Simulation summary

| Compound | Space group | System | measured | Method | Result |
|---|---|---|---|---|---|
| As2 Cs3 In1 | Pbca | temperature: 300 | - | r²SCAN+rVV10 | r2SCAN BTE lattice thermal conductivity along c at room temperature 0.24 W/m-K |
| HfSiO4 | I41/amd | temperature: 300 | thermal conductivity = 11 W/(m K) (polycrystal, 295 K) | r2SCAN meta-GGA | r2SCAN BTE lattice thermal conductivity along c at room temperature 22.16 W/m-K; ratio of lattice thermal conductivity to coefficient of linear thermal expansion at room temperature (r2SCAN) 7.23 MW/m |
| Po1 Ra1 | Fm-3m | temperature: 300 | - | r²SCAN+rVV10 | r2SCAN BTE lattice thermal conductivity along c at room temperature 5.97 W/m-K |
| Be1 Se2 Zn1 | I-42d | temperature: 300 | - | r2SCAN meta-GGA | r2SCAN BTE lattice thermal conductivity along c at room temperature 18.15 W/m-K; r2SCAN gain in phonon thermal conductivity at room temperature with all elements monoisotopic 7.1 % |
| Al1 O3 Y1 | P6$_{3}$cm | temperature: 300 | Al1 O3 Y1 (orthorhombic, Pnma): thermal conductivity = 11 W/(m K) | r2SCAN meta-GGA | r2SCAN BTE lattice thermal conductivity along c at room temperature 11.47 W/m-K |
| BaPtO3 | Pnma | temperature: 300 | - | r2SCAN meta-GGA | r2SCAN BTE lattice thermal conductivity along c at room temperature 2.71 W/m-K |
| Al2 As3 Ga1 | P3m1 | temperature: 300 | - | r2SCAN meta-GGA | r2SCAN BTE lattice thermal conductivity along c at room temperature 37.17 W/m-K |
| Cu2 S3 Se1 Si1 Zn1 | Pc | temperature: 300 | - | r2SCAN meta-GGA | r2SCAN BTE lattice thermal conductivity along c at room temperature 5.99 W/m-K |
| Ge2Te3 | C2/m | temperature: 300 | - | r²SCAN+rVV10 | r2SCAN BTE lattice thermal conductivity along c at room temperature 0.36 W/m-K |
| O12 Sn1 V4 | P-1 | temperature: 300 | - | r²SCAN+rVV10 | r2SCAN BTE lattice thermal conductivity along c at room temperature 2.25 W/m-K |
| cubic double perovskite Sr$_{2}$AlTaO$_{6}$ | - | temperature: 300 | - | r2SCAN meta-GGA | r2SCAN BTE lattice thermal conductivity along c at room temperature 9.25 W/m-K |
| ZnSb2 | P41212 | temperature: 300 | - | r2SCAN meta-GGA | r2SCAN BTE lattice thermal conductivity along c at room temperature 5.12 W/m-K |